r2SCAN+rVV10 predicts that CuScTe2 (P2/m) has a calculated band gap of 0.00 eV. r2SCAN+SOC predicts that a phosphorus substitutional on sulfur (site 2 of 4) in a sheet of TaMo₃S₄Se₄ (substitution level 1/12) (remark: doubtful) has a WF of 5.57 eV. r2SCAN+rVV10 gives K₄CuAgAs₂ (C2/m) a calculated smallest valence-to-conduction band separation at the same k-point of 1.51 eV. r2SCAN meta-GGA predicts that Rb2KIrH6 (Fm-3m) has an avg. Bader charge (Rb) of 0.79 e, an avg. Bader charge (K) of 0.81 e, an avg. Bader charge (Ir) of 0.15 e and an avg. Bader charge (H) of -0.42 e. r2SCAN+rVV10 gives Au₃WSbTe₃ (R3m) a mean atomic volume of 29.0 A^3/atom. r2SCAN meta-GGA predicts that Ti₂MnCu (Fm-3m) has a wavelength at the reflectance minimum of 490 nm and a reflectance at the dip of 47 %. r2SCAN+U gives TlCoF4 (C2/c) an electron effective mass at 7° from the a axis of 21 mₑ and a b-axis electron effective mass of 32 mₑ. r2SCAN+rVV10 predicts that LaZrSb₂ (R-3m) (remark: metallic, and in good metals electrons carry most of the heat) has a Pugh's ductility index (B/G) of 1.92, a longitudinal sound velocity of 4.38 km/s, a transverse sound velocity of 2.43 km/s, a mean sound velocity vm of 2.71 km/s, a ΘD of 262 K and a minimum lattice thermal conductivity κ_min of 0.54 W/m·K. DFT-LDA gives Cd₃MnTe₄ (R3m) (NSP calculation) a calculated band gap of 0.00 eV. r2SCAN meta-GGA predicts that ScRu2Sn2 (Pmmn) has a real part ε1 of the complex permittivity for 633 nm light of 0.69 and an absorptive part ε2 of the complex permittivity for 633 nm light of 17. GGA-PBEsol predicts that MgCd₄Te₅ (R3m) has an average electron effective mass of 0.08 mₑ. DFT-LDA predicts that greenockite (CdS) (ε_[1-100] = -0.75%, uniaxial) has a lowest optical phonon frequency at Γ (imaginary shown as negative) of 39.74 cm^-1. r2SCAN+rVV10 predicts that P-3m1 PdTe2(0001) on Fm-3m Cu(100), fit 3 has a work per unit area to separate the interface into two free surfaces of 1.76 J m⁻², a shortest distance across the interface of 2.46 Å and a contact potential difference (CPD) of 0.204 eV. GW (G0W0 from r2SCAN) predicts that AgInS₂ (R-3m) has a calculated band gap of 0.84 eV. Measurements on AgInS2 (phase not stated) find a band gap of 1.9 eV. r2SCAN meta-GGA gives RaZn₂As₂ (I4/mmm) a 3d orbital population per Zn atom (occupied states) of 10, a centre of gravity of the occupied Zn 3d states with respect to the top of the valence band of -7.47 eV, a 4s orbital population per As atom (occupied states) of 1.8, a centre of gravity of the occupied As 4s states with respect to the top of the valence band of -10.74 eV, a 4p orbital population per As atom (occupied states) of 4.8 and a centre of gravity of the occupied As 4p states with respect to the top of the valence band of -2.68 eV. r2SCAN meta-GGA gives La₃Cd₂As₆ (C2/m) a mean atomic volume of 24.9 A^3/atom. In the lab, it shows a volume of 24.46 Å³/atom (293 K, diffraction). r2SCAN+D3(BJ)-ATM predicts that Al₄SiC₄ (P6₃mc) (ε_[11-20] = +0.75%, uniaxial) has a strain-induced change in total energy of 0.662 meV atom⁻¹ and a σ (uniaxial, tension positive) of 2.535 GPa. PET-OMAD-S (machine-learned potential) predicts that SrLa2Te2F4 (I4/mmm) has a mean atomic volume of 20.8 A^3/atom. r2SCAN+rVV10 with HSE06 band edges predicts that Ca₃WO₆ (001) covered by Co₂MnGe (100) (remark: this method failed a lab check: a barrier's change between two metals on one substrate) has an n-type Schottky barrier height of 0.314 eV and a p-type Schottky barrier height of 4.31 eV. r2SCAN meta-GGA gives YAuIn3 (I4mm) a density of states at the Fermi energy including spin-orbit interaction of 0.22 per eV per atom. HSE06 hybrid DFT gives V₂Se (P4/nmm) a largest unsigned sphere-projected magnetic moment among vanadium sites of 1.41 Bohr magnetons and a largest unsigned sphere-projected magnetic moment among selenium sites of 0.13 Bohr magnetons. r2SCAN meta-GGA gives PrInSe₂ (Amm2) an average DOS within approximately ±0.2 eV of the Fermi level of 0.782 states/eV per atom, a mean Fermi velocity ⟨vF⟩ of 1.264 10⁵ m/s, a spin polarisation near the Fermi level of 78.19 % and a maximum atom-resolved spin moment of 2.047 Bohr magnetons. r2SCAN+rVV10 predicts that K2AgCaCl5 (Cmc21) has an incompressibility of 25 GPa. PET-OMAD-S (machine-learned potential) predicts that SrAlZn₂Ga (Imm2) has an incompressibility of 57 GPa. r2SCAN meta-GGA gives Ba₂CaSeO₆ (Fm-3m) an electronic dielectric constant of 3.87, a lattice contribution to the permittivity ε_latt of 11.2, a refractive index (RI) of 1.97, a linear birefringence of 0.000, a below-gap reflectance of 0.106 and an electronic polarizability of 16.1 Å³ per formula unit. r2SCAN meta-GGA predicts that SiS₂ (Pna2₁) has a m*_DOS (electrons) of 4.8 mₑ, an electron effective density of states (Nc) at 300 K of 2.7e+20 cm⁻³, an energy offset of the second conduction band from the first of 0.00 eV, a mh* of 1.8 mₑ, a hole density-of-states effective mass of 3.8 mₑ and an effective density of states in the valence band at 300 K of 1.8e+20 cm⁻³. r2SCAN + spin-orbit coupling predicts that Cs6Po2Se (Immm) has a valence-band spin-splitting energy of 0.00 meV, a linear-in-k valence-band spin-splitting parameter of 0.00 eV Å, a spin splitting ΔCB of 0.00 meV and a k-linear conduction-band spin-splitting coefficient of 0.00 eV Å. r2SCAN+rVV10 predicts that In2GeSe5 (P21/c) has a ΔHf of -0.48 eV/atom. HSE06 hybrid DFT predicts that Cs₂LiNiF₆ (C2/m) has a largest unsigned sphere-projected magnetic moment among nickel sites of 0.83 Bohr magnetons. r2SCAN meta-GGA gives La₁₂Si₆Bi (Im-3) a net μ_spin (SOC) of 2.54 μB per formula unit. DD-RSH-CAM with spin-orbit coupling predicts that LuBO₃ (P6₃/m) has a calculated band gap of 8.00 eV. r2SCAN meta-GGA gives Sc₂NiPt (P4/mmm) a nearest-neighbour bond length d(Sc–Ni) of 2.79 Å and a nearest-neighbour bond length d(Sc–Pt) of 2.79 Å.